Simulation summary

Au3InSb2 [I4/mmm, tetragonal] | TM | average volume per atom 22.4 A^3/atom
MgLu2HfO6 [R3, rhombohedral] | WC | average volume per atom 12.4 A^3/atom
L12 TiPt3 | EAM (force field) | average volume per atom 15.5 A^3/atom; vs measured: volume 14.80 Å³/atom (diffraction)
antifluorite Mg2Si, (111) in-plane biaxial strain of +1% | PBEsol+D3(BJ) | average volume per atom 21.0 A^3/atom; vs measured: unstrained Mg2Si (Fm-3m): volume 21.22 Å³/atom (diffraction)
Mg2GeO4 [I-42d] | rigid-ion Morse (force field) | average volume per atom 12.4 A^3/atom; vs measured: Mg2GeO4 (Fd-3m): volume 10.01 Å³/atom (diffraction)
Sr3Al3Ge2TaO14 [P321, trigonal] | DFT-PBEsol | average volume per atom 13.0 A^3/atom
MgNi3 [R-3m, rhombohedral] | DFT-r2SCAN | average volume per atom 12.6 A^3/atom
HgInSbTe [Cmmm, orthorhombic] | r²SCAN+rVV10 | average volume per atom 36.8 A^3/atom